At the Buckingham (force field) level, anatase TiO2 (space group I41/amd) shows a lowest optical phonon at the zone centre (negative if imaginary) of 225.7 cm⁻¹. At the HSE06@PBE level, SrS (space group No. 225) (same cell size and shape as CaS) shows a calculated smallest direct gap of 3.488 eV. When unstrained SrS (NaCl structure, Fm-3m) is measured, the smallest direct gap is 4.83 eV (2 K, at X). According to DFT (r2SCAN), MgSn4S8 (space group F-43m) has a density of 4.09 g/cm³, a cohesive energy of 3.54 eV/atom and a states at Fermi level of 0.421 per eV per atom. According to PET-OMat-S (machine-learned potential), w-BN ((101̄0) plane strained biaxially by -3.6%) has a volume of 6 Å³/atom. In experiments on unstrained BN (F-43m), the volume is 5.91 Å³/atom (diffraction). At the DFT (PBEsol) level, Au2HfAl (space group Fm-3m) shows a magnetic moment of 0.0 μB/atom. According to TPSS, zinc-blende AlP (space group No. 216) ((001) in-plane biaxial strain of +3%, no out-of-plane cell relaxation) (remark: doubtful: the result may have an error that comes from the set-up or the analysis) has an electron effective mass of 0.35 m_e. According to r²SCANh, Cu₃SbSe₃ (space group No. 148) has a calculated least direct gap of 1.30 eV and a density of 6.07 g/cm³. At the DFT-LDA level, Hg substituting for B (site 4 of 4) in B6P5N (space group Cm) (1 in 24) (remark: doubtful: the moment doesn't fit the electron count, so bands are partly filled on this k-mesh) shows a calculated widest gap near the Fermi level of 1.112 eV and a calculated gap between filled and empty levels of 0.000 eV. At the DFT (r2SCAN) level, Cs₃InH₆ (space group No. 166) shows a volume of 23 Å³/atom. At the DFT (r2SCAN) level, Zn₃(AsO₄)₂ (space group No. 147) shows a density of 4.68 g/cm³, an energy above competing phases of 35 meV/atom and a cohesive energy of 4.02 eV/atom. As measured, Zn3(AsO4)2 (phase not stated) has a density of 4.913 g/cm³ (288 K). At the HSE06@PBE level, cubic antiperovskite K₃BrO (same cell size and shape as K₃AuO) shows a calculated band gap of 2.4 eV. According to r²SCAN+rVV10, LiGaS₂ (space group No. 122) has a magnetic moment of 0.0 μB/atom. At the r²SCAN+rVV10 level, TeSe₂ (space group No. 61) (spin-unpolarized) shows a volume of 31 Å³/atom. At the PBEsol, fully quasi-harmonic level, Ta₂NbN₃ (space group No. 189) shows a mean linear thermal expansion at 300 K in the full quasi-harmonic approximation by PBEsol of 4.3 10⁻⁶/K. According to DFT (PBEsol), MoP (space group P-6m2) (-0.8% uniaxial strain along [0001]) has a lattice constant a of 3.215 Å, a lattice constant c of 3.147 Å, a density of 7.480 g/cm³, a mean distance to the nearest neighbour of 2.434 Å, a shortest distance from P to its first shell of neighbours of 2.434 Å and a longest distance from P to its first shell of neighbours of 2.434 Å. Experimentally, unstrained MoP (P-6m2) has a density of 7.34 g/cm³. Experimentally, unstrained MoP (WC type, hexagonal, P-6m2) has a = 3.23, c = 3.207 Å. At the DFT (r2SCAN) level, TiMo2C3 (space group P-3m1) shows a shear modulus of 169.8 GPa and a Young's modulus of 433 GPa. At the r²SCAN+rVV10 level, TlHg3 (space group Pm-3m) (on the lattice of MgHg3) shows a density of states within about 0.2 eV of the Fermi level of 0.246 states/eV per atom. At the DFT (r2SCAN) level, BaSrRh₂Sn₂ (space group No. 129) shows a magnetic moment of 0.0 μB/atom. According to DFT (r2SCAN), TiTaAl2 (space group P4/mmm) has a resistivity at 300 K of 14 μΩ cm. According to hybrid DFT (HSE06), HfSeS₂ (space group No. 11) has a calculated band gap of 1.7 eV. At the DFT (r2SCAN) level, Li2MnOSe (space group P4/mbm) shows a magnetic moment of 0.0 μB/atom. According to r²SCAN+D4, BiI2Cl (space group Immm) has a magnetic moment of 0.0 μB/atom. According to DFT (r2SCAN), Y2TcO5 (space group C2/m) has a formation energy of -3.1 eV/atom. According to DFT (r2SCAN), YRu (space group No. 221) has a formation energy of -0.3 eV/atom.